[hybrid DFT (HSE06)] monoclinic CaMnI4 in C2/m: sizes of the largest moments within atomic spheres (Mn) = 4.65 μB
[hybrid DFT (HSE06)] A-site-ordered spinel CuInCr4S8, copper 2p3/2 core state: binding energy from the valence band top = 928.99 eV
[r²SCAN+U and HSE06] orthorhombic Cr2F7 in Imma: static permittivity = 5
[r²SCAN with HSE06 band edges] Cu2BeSiSe4 in I-42m, Be on Si's site, in the growth that favours it most (remark: further charges may be stable): formation energy with Fermi level at valence band top (charge 0) = 1.47 eV, formation energy with Fermi level at valence band top (charge -1) = 1.59 eV, formation energy with Fermi level at valence band top (charge -2) = 2.08 eV
[DFT-PBEsol] triclinic Cu2Sn2As2PSb in P1: density of states within about 0.4 eV of the Fermi level = 0.418 states/eV per atom, energy of mixing from Cu2Sn2P3Sb and Cu2Sn2As3Sb in the C2 structure = -0.916 meV/atom
[r²SCAN+rVV10] tetragonal RaMnBi2 in I4/mmm: sizes of spin moments (with spin-orbit coupling, Mn) = 4.31 μB
[r²SCAN+rVV10 shifted to the HSE06 gap] trigonal Gd2H2ICl3 in P3m1: onset of direct absorption at 1 per μm = 4.44 eV, calculated onset above band gap = 0.38 eV, onset of direct absorption at 10 per μm = 5.36 eV, direct absorption at 589 nm = 0.00 per μm, efficiency of an ideal solar cell 0.5 μm thick by direct absorption = 0.0 %
[DFT (r2SCAN)] tetragonal LaCe2GeN5 in I4/mcm: mean electron mass = 12.00 electron masses
[DFT (LDA)] Zn2ScNO2 in Cmc21, on the lattice of Zn2GaNO2: calculated smallest direct gap = 2.584 eV
[r²SCAN+rVV10] hexagonal TaMoSe2S2 in P-6m2: mean Bader charge (Ta) = 1.85 e, mean Bader charge (Mo) = 1.07 e, mean Bader charge (Se) = -0.51 e, mean Bader charge (S) = -0.95 e
[rVV10] TiPt2Se5Te in Cm: density of states within about 0.2 eV of the Fermi level = 0.221 states/eV per atom, shear modulus (Hill average) = 13.03 GPa, Young's modulus (Hill average) = 35.00 GPa, Poisson's ratio (Hill average) = 0.343
[revPBE+D3] β-HfB2O5: isotropic shear modulus = 138 GPa, isotropic Young's modulus = 343 GPa, isotropic Poisson's ratio = 0.243, elastic constant C11 = 390 GPa, elastic constant C12 = 133 GPa, elastic constant C13 = 101 GPa
[DFT (r2SCAN)] Sr5CaS6 in C2/m: r2SCAN gap without the coupling = 2.87 eV
[Boltzmann equation in r²SCAN+rVV10] rhombohedral ordered Hg0.2Cd0.8S in R3m: share of the lattice thermal conductivity that is tunnelling between modes at 300 K by the Boltzmann equation in r2SCAN = 7.32 %, ratio of the best direction's lattice thermal conductivity to the worst's at 300 K by the Boltzmann equation in r2SCAN = 3.14, lattice thermal conductivity in its worst direction at 300 K by the Boltzmann equation in r2SCAN = 0.73 W/(m K), mean width of the phonons, as a share of their frequency, at 300 K by the Boltzmann equation in r2SCAN = 4.23 %, mean lattice thermal conductivity in r2SCAN with dispersion forces at 300 K = 1.78 W/(m K)
[DFT (r2SCAN)] tetragonal Cd4SnS5 in I4/mmm, at 0.5 GPa: lowest optical phonon at the zone centre (negative if imaginary) = 41.93 cm⁻¹
[DFT (r2SCAN)] Ag5Au in Cmmm: states at Fermi level with spin-orbit coupling = 0.25 per eV per atom
[DFT-PBEsol] hexagonal SrAgBi in P-6m2: lowest optical phonon at the zone centre (negative if imaginary) = 26.19 cm⁻¹
[DFT-PBEsol] orthorhombic Zn8Se5STe2 in F222: energy of formation = -0.3 eV per atom
[DFT (r2SCAN)] hexagonal Co3Ru in P-6m2: interband ε2 (3 eV) = 20, interband ε2 (5 eV) = 5.6
[MACE-MPA-0+D3(BJ) (machine-learned potential)] monoclinic CuNbO3 in C2/m: volume = 14 Å³ per atom [measured: volume = 13.54 Å³/atom (diffraction)]
[DFT (r2SCAN)] orthorhombic KSmF4 in Pnma: electrons per atom (filled shells, K 3p) = 6.0, band centre from the valence band top (filled shells, K 3p) = -9.16 eV, electrons per atom (filled shells, Sm 5d) = 1.0, band centre from the valence band top (filled shells, Sm 5d) = -2.16 eV, electrons per atom (filled shells, F 2p) = 5.6, band centre from the valence band top (filled shells, F 2p) = -1.21 eV
[DFT (r2SCAN)] tetragonal TlSb4F13 in I-4: elastic constant (C16) = 4.8 GPa
[DFT (r2SCAN)] Sm3GaO6 in Cmc21: shear modulus = 61 GPa, Young's modulus = 161 GPa
[DFT-PBEsol] Cd2HgSeTe2 in Imm2: energy of formation = -0.3 eV per atom